Calculated properties

| Crystal | Symmetry | System | expt. | Theory | Remark | Result |
|---|---|---|---|---|---|---|
| InPuSn2Br8 | P2/m | - | - | HSE | - | theoretical direct band gap 2.07 eV |
| Rb2PtS2 | Immm | evaluated at temperature T = 600 K | - | r2SCAN+rVV10 | - | frequency below which phonons contribute 50% of κL in 100 nm grains 54 cm^-1; frequency below which phonons contribute 90% of κL in 100 nm grains 147 cm^-1 |
| Sr6YRh(BO3)6 | R-3 | n-type carriers | - | HSE06 + SOC | The electrons are so heavy that they may hop rather than move in bands, which the calculation assumes | thermoelectric power (TEP) at 900 K with doping of 1e+18 per cubic centimetre -787 μV K⁻¹; thermoelectric power (TEP) at 900 K with doping of 1e+19 per cubic centimetre -588 μV K⁻¹; thermoelectric power (TEP) at 900 K with doping of 1e+20 per cubic centimetre -389 μV K⁻¹; thermoelectric power (TEP) at 900 K with doping of 1e+21 per cubic centimetre -184 μV K⁻¹ |
| NbCr2C2 | R-3m | +1.5% uniaxial deformation along [1-100] | - | r²SCAN | - | unit-cell parameter a 3.003 Å; density 6.941 g cm⁻³; average lateral strain -0.375 % |
| Ga2Te2S | Cc | evaluated at temperature T = 300 K | - | r2SCAN+rVV10 | - | median mean free path Λ of thermal energy carriers 57 nm; median speed of heat-carrying phonons 1.6 km s⁻¹; median lifetime of heat-carrying phonons 33 ps |
| Rh5Cu2 | Immm | -1.2% uniaxial deformation along [001] | - | PET-OMAD-S (machine-learned potential) | - | energy difference ΔE with respect to the unstrained lattice 1.723 meV per atom; tension-positive uniaxial stress -3.711 GPa |
| ZrTeSe | P1 | - | - | BLYP | - | near-Fermi-level density of states (DOS, window half-width ≈ 0.4 eV) 0.328 states/eV per atom |
| Sc2CF2 | P-3m1 | - | - | vdW-DF-cx | - | G_VRH 50.61 GPa; isotropic Young's modulus in the Voigt–Reuss–Hill (VRH) scheme 118.9 GPa; elastic tensor component C11 257.6 GPa; elastic tensor component C12 64.74 GPa; elastic tensor component C13 32.89 GPa |
| LaCr2CmO6 | Pmc2_1 | - | - | r2SCAN+U | - | magnitude of e²qQ/h at the Cr site 0.711 MHz; highest pure quadrupole resonance frequency of chromium 0.360 MHz |
| Sn2Se3 | P-3m1 | - | - | r2SCAN+rVV10 | - | modulus of rigidity (G) 17.5 GPa; E 45.4 GPa; Poisson's ratio ν 0.30; density 6.03 g cm⁻³; modulus of hydrostatic compression 36.2 GPa; A^U 0.81 |
| BCT-ZnO | - | - | ZnO (2H, P63mc): electronic permittivity 3.72; ZnO (hexagonal, P63mc): refractive index 2.02 (anisotropic), size of the birefringence 0.016 (at 589 nm) | r2SCAN shifted to the HSE06 gap | - | zero-frequency electronic refractive index 1.91; electronic dielectric constant 3.64; 589 nm refractive index 2.00; birefringence in the long-wavelength limit 0.028; birefringence at a wavelength of 589 nm 0.057; lowest photon energy with direct absorption coefficient α_dir ≥ 1 μm⁻¹ 2.57 eV |
| Cu2ScTe3 | C2/m | - | - | r2SCAN+rVV10 | - | reflectivity at 450 nm 33 %; reflectivity at 550 nm 33 %; reflectivity at 633 nm 32 %; reflectivity at 650 nm 31 % |
| Lu6WO12 | R-3 | - | - | r²SCAN | - | frequency of the strongest IR mode 317 cm^-1; intensity of the strongest infrared line 6214 km/mol; total IR intensity 18699 km/mol; wavenumber of the highest-lying longitudinal polar phonon 696 cm^-1 |
| Cr3Te4 | C2/m | - | bulk modulus 43 GPa (powder, synchrotron XRD in diamond anvil cell to 30 GPa) | r2SCAN+rVV10 | - | pressure coefficient of the highest-frequency mode 5.0 cm-1/GPa; Grüneisen constant of the highest-frequency vibration 1.21; lowest mode gamma of vibrations at 50 cm-1 or higher 0.1; bulk modulus B 56 GPa |
| Tl3NbSe4 | I-43m | (100) surface, ending in 2 Se over Tl3Nb, from the bulk band edges | - | HSE | - | surface ionisation energy 6.46 eV |
| TiPd4Al5 | P4/mmm | - | - | r²SCAN | - | unscreened Drude plasma frequency ħω_p 5.21 eV; unscreened plasma energy (minimum over polarisation directions) 4.88 eV; lowest plasmon energy 17.77 eV; quasi-static Q_LSPR (−ε1/ε2) at 633 nm 0.62; solar-weighted absorptance of an optically thick sample 36 %; fraction of daylight transmitted by a 10-nm-thick film 39 % |
| MnGeO2 | P21 | - | - | r2SCAN+U+rVV10 | - | pressure coefficient of the band gap dE_g/dP -115 meV/GPa; theoretical ∂Eg/∂(ln V) 5.94 eV; theoretical hydrostatic deformation potential of the lowest direct gap (dE/d ln V) 5.06 eV; d(log moment)/d(log volume) 0.10; modulus of hydrostatic compression 51.6 GPa |
| FeNi3(110) deposited on BeS(110) | - | - | - | r2SCAN+rVV10 with HSE06 band edges | this method failed a lab check: a barrier's change between two metals on one substrate | barrier height ΦBn 1.68 eV; barrier height ΦBp 2.40 eV |
| Sn2GeCdSe4 | Pm | - | - | r2SCAN+rVV10 | - | cell volume per atom 25.5 A^3/atom |
| CuAu-I ordered In0.5Ga0.5As | P-4m2 | (112) surface, As termination above InGa | - | r2SCAN+rVV10 | - | scalar surface stress ½ Tr f (positive if tensile) 0.6 N/m |
| KSmPdO3 | C2/m | - | - | r²SCAN | - | average K Bader charge 0.82 e; average Sm Bader charge 2.16 e; average Pd Bader charge 0.75 e; average O Bader charge -1.24 e |
| MgSnTe2 | R-3m | hole carriers | - | r2SCAN + SOC | The undoped crystal's own electrons and holes change the coefficient by 10 μV/K or more up to 10¹⁹ per cm³ at 300 K, up to 10²⁰ at 600 K and up to 10²⁰ at 900 K, and the second set's often at heavier doping and lower temperature too. Those values, of which some even have their sign reversed, hang on the overlap, and on giving electrons and holes the same relaxation time. r2SCAN can close a real gap. HSE06 gives these bands no gap | thermoelectric power (TEP) at 300 K with doping of 1e+18 per cubic centimetre -62 μV K⁻¹; thermoelectric power (TEP) at 300 K with doping of 1e+19 per cubic centimetre -47 μV K⁻¹; thermoelectric power (TEP) at 300 K with doping of 1e+20 per cubic centimetre 40 μV K⁻¹ |
| LuYO2(O2) | Cm | - | - | HSE06, of the electrons alone, at long wavelengths | - | birefringence δ 0.122; optical refractive index 1.909 |
| Tl4AlF7 | C2/m | - | - | r2SCAN+rVV10 | - | electric field gradient Vzz at Al 2.51 ×10²¹ V/m²; EFG asymmetry parameter η at the Al site 0.18; magnitude of e²qQ/h at the Al site 8.91 MHz; highest pure quadrupole resonance frequency of aluminum 2.66 MHz |
| Heusler alloy Ru2TiGe | - | - | - | r2SCAN0 | - | theoretical VBM–CBM gap 1.45 eV |
| MgMo2O4 | Ima2 | - | - | r2SCAN+U | - | largest local moment 1.74 μ_B; net magnetization 0.00 T; energy of the lowest non-ferromagnetic order relative to the ferromagnetic state -211.9 meV per magnetic atom |
| MgRhSb | F-43m | - | - | r²SCAN | metallic, and in good metals electrons carry most of the heat | ratio of bulk to shear moduli (K/G) 2.85; longitudinal sound velocity 4.76 km s⁻¹; transverse elastic wave velocity vt 2.33 km s⁻¹; mean sound velocity vm 2.61 km s⁻¹; Debye temperature 287 K; glass limit of κ_lat 0.71 W/(m K) |
| Zr4Al3C6 | P63/mmc | (10-12) surface, ending in Al over Zr (out of 3 Zr), C (out of AlC2), Al, C (out of 4 C), AlC (out of AlC2), Zr (out of 3 Zr), C, half a plane of C, Zr, Al, 2 Zr (out of 3 Zr), C (out of AlC2), Al, 3 C (out of 4 C), AlC (out of AlC2), 2 Zr (out of 3 Zr) and C | - | r²SCAN | - | outward relaxation of surface Al atoms relative to the slab center -0.23 Å |
| C7H14BrNO | P-1 | - | - | r2SCAN+rVV10 shifted to the HSE06 gap | - | 589 nm refractive index along an indicatrix axis inclined at 24° to b 1.62; real part of the refractive index at 589 nm with the electric field 36° off the a axis 1.65; n (λ = 589 nm, E at 29° to c) 1.72 |
| C14H10F6N2 | P-1 | - | - | r2SCAN+rVV10 | - | ΔE_hull 393 meV per atom; cohesive energy of the solid 4.93 eV per atom; density 1.64 g cm⁻³ |
| hexagonal Ge2Sb2Te5 | P-3m1 | - | - | r2SCAN+rVV10 | - | density of states at the Fermi energy including spin-orbit interaction 0.002 per eV per atom |
| C10H17NO5S | P-1 | - | - | r2SCAN+rVV10 | - | electron effective mass me* at 9° from c 7.9 mₑ; effective electron mass at 18° to the [11−1] direction 27 mₑ; effective electron mass at 3° to the [1−10] direction 39 mₑ |